formula  symmetry  system  theory  remark  formation energy [eV per atom]  lab value
lithium hexafluorogallate (Li3GaF6)  Pna21, No. 33  -  r2SCAN  -  -3.09  -
La2Ni2Ga  Immm, No. 71  -  HSE06  doubtful: it includes the strain energy of another functional's geometry  -0.47  -
Sc3ZrSn2  Cmmm, No. 65  -  r2SCAN  -  -0.56  -
Ba2SbAs3P2  P1  -  PBEsol  -  -0.61  -
Al2Ga2P2BiSb  Pmm2  -  HSE06  -  -0.29  -
MgZn5S4Se2  P3m1, No. 156  -  PBEsol+D3(BJ)  -  -0.88  -
CaLi2In  Fm-3m, No. 225  -  optB88-vdW  doubtful: it includes the strain energy of another functional's geometry  -0.32  -
Mg4ZnSiAl4  Pmmm, No. 47  1 + 1 superlattice  WC  doubtful: it includes the strain energy of another functional's geometry  0.03  -
C28H32CdO9  C2  -  r²SCAN+rVV10  -  -0.34  -
Hf3TiN4  Pmmm  -  r²SCAN+rVV10  -  -1.97  -
Mg4ZnS2Te3  Imm2, No. 44  -  optB88-vdW  doubtful: it includes the strain energy of another functional's geometry  -1.08  -
SrAu4Ga2Sn  R-3m, No. 166  -  r2SCAN  -  -0.37  -
Ba2Sr2Cu3CoO12  Pm, No. 6  -  r2SCAN  -  -1.60  -
Ru2Ge  Pnma  -  r2SCAN  -  -0.08  -
Hf6Zr3N  Cmc21, No. 36  -  r2SCAN  -  -0.42  -
Fe5Ge  P-3m1, No. 164  -  PET-OMat-S (machine-learned potential)  -  -0.08  -
TiAgGa  P4/nmm, No. 129  -  HSE06  -  -0.18  -
ZrCoZn5  P4/mmm  -  HSE06  doubtful: it includes the strain energy of another functional's geometry  -0.03  -
Ca4AsS2Cl  I4/mmm  -  r2SCAN  -  -2.19  -
Ta3Ga2B2  Immm, No. 71  -  HSE06  -  -0.28  -
monoclinic ferric arsenate  -  -  r²SCAN+U  -  -1.54  formation enthalpy = -899 kJ/mol (298.15 K, calorimetry)
NbPd12Al3  P4/mmm, No. 123  -  HSE06  doubtful: it includes the strain energy of another functional's geometry  -0.74  -
Li2PbTeO6  R-3, No. 148  -  r²SCAN+rVV10  -  -1.50  -
La4Cu2F  I4/mmm, No. 139  -  r2SCAN  -  -0.83  -